Compound  Symmetry  System  Functional  Result  expt.
Ba2Zn2O2SeTe  P3m1  -  HISS  calculated minimum direct band gap 2.281 eV  -
m-HfO2  -  +1.12% shear strain between [001] and [010]  HSE06  calculated minimum direct band gap 5.701 eV  unstrained HfO2 (monoclinic, P21/c): smallest direct gap 5.61 eV (powder, 300 K, diffuse reflectance)
V2S5  P2_1/m, monoclinic  -0.5% biaxial strain in the (001) plane  TPSSh  calculated minimum direct band gap 0.288 eV  -
Sn2Cd3SeTe4  Cm, monoclinic  -  HSE06  calculated minimum direct band gap 1.550 eV  -
M'-type YTaO4  -  +1.5% shear strain between [010] and [100]  sX-LDA  calculated minimum direct band gap 5.750 eV  unstrained YTaO4 (C2/c): optical gap 5.0 eV (single crystal, absorption edge from Tauc plots of polarized transmittance)
ordered MgSe0.5Te0.5  P4/mmm, tetragonal  +3.38% shear strain between [100] and [001]  DD-PBE0  calculated minimum direct band gap 1.492 eV  -
C4H10Se  P1, triclinic  -  rVV10  calculated minimum direct band gap 3.329 eV  -
C14H8O2  P2_1/c, monoclinic  -  LDA  calculated minimum direct band gap 1.938 eV  -
KNaNb2O6  Cm  -  revPBE0  calculated minimum direct band gap 4.146 eV  -
Ga2AlBP4  P-42m  on the lattice of Ga2AlBAs4  GW (G0W0 from r²SCAN)  calculated minimum direct band gap 2.053 eV  -
oxammite (C2H10N2O5)  -  at 4 GPa  DD-RSH-CAM  calculated minimum direct band gap 7.878 eV  -
In4P3As  P3m1  -  DD-RSH-CAM  calculated minimum direct band gap 1.073 eV  -
InGa7Se6S2  P3m1  at 1 GPa  DD-r²SCANH  calculated minimum direct band gap 2.082 eV  -
ordered Sn0.25Ge0.125Si0.625  Pm, monoclinic  -  HISS  calculated minimum direct band gap 0.688 eV; mh* (harmonic average over directions) 0.168 m_0  -
PbSe  P6_3mc, hexagonal  -  LC-ωPBE  calculated minimum direct band gap 3.935 eV  PbSe (rocksalt, Fm-3m): smallest direct gap 0.29 eV (300 K, direct)
In2S3  R-3c, rhombohedral  -3% biaxial strain in the (11-20) plane, other dimensions held  HSE06  calculated minimum direct band gap 2.172 eV; strain energy 24.80 meV per atom; average in-plane normal stress (+ tensile, − compressive) -6.400 GPa  unstrained In2S3 (β, I41/amd): smallest direct gap 2.0 eV (300 K, optical)